Simulation summary

Q: What does r2SCAN+rVV10 shifted to the HSE06 gap give for WSe2 (tungsten diselenide) (#187)?
A: The refractive index n (λ → ∞) is 3.26, the ε_inf is 10.6, the refractive index at 589 nm is 4.12, the Δn (long-wavelength limit) is 0.725, the optical anisotropy Δn (589 nm) is 1.670 and the direct absorption edge (α = 1 μm⁻¹) is 2.01 eV.
In the lab, WSe2 (P63/mmc) shows a refractive index of 4.5 (at 589 nm, only one index listed). In the lab, WSe2 (layered, uniaxial, P63/mmc) shows a size of the birefringence of 1.34 (at 1550 nm, optically negative, spectroscopic ellipsometry).

Q: What does r2SCAN+rVV10 give for SrC4O4·3H2O (#2)?
A: The exfoliation energy without layer relaxation is 59.7 meV/Å², the repeat distance per layer in the bulk is 6.14 angstrom and the closest atomic contact between neighboring layers is 1.75 angstrom.